Calculated properties

Task: estimate the r2SCAN+rVV10 result for a Th(100)/cubic C(100) stack.
Answer: shortest distance across 2.50 Å and interface dipole -1.63 eV

Task: estimate the r2SCAN+rVV10 result for Ta7Se12 (C2/m).
Answer: magnetisation 0.017 T and spin polarisation at Fermi level 26 %

Q: What does r2SCAN+rVV10 give for GaSe (Iba2)?
A: The energy of formation is -0.5 eV per atom.
When GaSe (P-6m2) is measured, the formation enthalpy is -159 kJ/mol, or -0.824 eV/atom (298 K).

Task: estimate the r2SCAN result for banalsite (Na2BaAl4Si4O16) (Iba2) (evaluated at temperature T = 600 K).
Answer: frequency below which heat is carried in 100 nm grains (50%) 60 cm-1 and frequency below which heat is carried in 100 nm grains (90%) 429 cm-1

Task: estimate the HISS result for Sc2Te (I4/mmm) ((001) plane strained biaxially by -1.5%).
Answer: volume 22 Å³ per atom

Q: What does r2SCAN give for Cd2Zn2SeTe3 (P-4m2)?
A: The hole mass (harmonic mean over directions) is 0.226 m_e and the median energy of the optical transitions is 4.826 eV.

Q: What does r2SCAN give for La4IrPt3 (Pmm2)?
A: The electrons per atom (filled shells, Pt 5d) is 8.9 and the band centre from the Fermi level (filled shells, Pt 5d) is -3.40 eV.

Q: What does r2SCAN+rVV10 give for KMgSbTe3 (P21/m)?
A: The energy above hull is 11 meV/atom, the cohesive energy is 2.91 eV/atom, the density is 4.42 g/cm³ and the formation energy with spin-orbit coupling is -0.730 eV/atom.

Q: What does r2SCAN+U give for thortveitite-type manganese(II) pyroarsenate?
A: The bulk modulus is 109 GPa.

Task: estimate the r2SCAN result for K2Cu4Sc4S9 (C2/m).
Answer: energy above hull 0.0 meV/atom, cohesive energy 4.70 eV/atom and density 3.65 g/cm³

Q: What does r2SCAN give for Ho3Ga5O12 garnet?
A: The mean electron mass is 0.34 electron masses.

Task: estimate the r2SCAN+rVV10 result for BaCu3Se3 (C2/m).
Answer: computed band gap 0.0 eV